DFT-PBEsol gives Ni4ZrAs2(001) surface in P4_2/mnm, No. 136 (5.6 Å film) a theoretical band gap of 0.00 eV.
vdW-DF-cx gives thorium nitride iodide (ThNI) in P4/nmm, No. 129 an energy of formation of -1.86 eV/atom.
DFT (LDA) predicts that CdZn3Se4 in P-43m, No. 215 (remark: doubtful: it includes the strain energy of another functional's geometry) has an energy of mixing from ZnSe and CdSe in the F-43m structure of 12.91 meV/atom.
DFT-r2SCAN gives BaBe3O4 in P-62c a density of 4.39 g/cm³ and a cohesive energy of 6.04 eV/atom.
DFT-PBE gives Ti6Si2B in P-62m, No. 189 a density of 4.44 g/cm³, an energy above competing phases of -16 meV/atom, a cohesive energy of 5.89 eV/atom and a states at Fermi level of 0.59 per eV per atom.
DFT-PBE predicts that scandium monogermanide (ScGe) in Pm-3m, No. 221 has a density of 5.01 g/cm³, an energy above competing phases of 296 meV/atom, a cohesive energy of 4.46 eV/atom and a states at Fermi level of 1.33 per eV per atom.
DFT-r2SCAN gives In2GeP2 in Imm2, No. 44 a density of 4.81 g/cm³, an energy above competing phases of 41 meV/atom and a cohesive energy of 3.35 eV/atom.
DFT-PBEsol predicts that GeSiO4(010) surface in P2_1/c, No. 14 (4.3 Å film) has a surface ionization energy of 8.69 eV.
As measured, Mg2P2O7 (P21/c) has a volume of 10.84 Å³/atom (diffraction). DFT-r2SCAN predicts that α-magnesium pyrophosphate has a volume of 10.9 Å³/atom.
r²SCAN+rVV10 predicts that NaInCl2 in R-3m has a density of 3.34 g/cm³, an energy above competing phases of 60 meV/atom and a cohesive energy of 3.12 eV/atom.
r²SCAN+rVV10 predicts that Dy3B8S11Cl3 in P2_1/m, No. 11 has a density of 3.38 g/cm³ and an energy above competing phases of 28 meV/atom.
PBEsol+DMFT at 600 K, paramagnetic gives Co4LiO8 in F-43m, No. 216 (double counting: following, kelvin: 600) a paramagnet's gap by DMFT of 0.0 eV, a mass enhancement by DMFT of 2.0, an electronic heat capacity coefficient γ by DMFT, per formula unit of 100.2 mJ/(mol K²), a paramagnet's largest lasting local moment along one axis by DMFT of 0.6 μB and a largest instantaneous local moment along one axis by DMFT of 1.47 μB.
DFT-r2SCAN predicts that MoZnN2 in P6_3/mmc, No. 194 has a density of 7.96 g/cm³ and a cohesive energy of 4.58 eV/atom.
DFT-HSE06 gives Ga2GeSe in P-4m2, No. 115 a theoretical band gap of 0.83 eV.
DFT-HSE06 gives Ga3TlO6 in Cm, No. 8 a theoretical band gap of 2.67 eV.
DFT-r2SCAN gives OsMgSi in Fdd2, No. 43 a volume of 13.9 Å³/atom.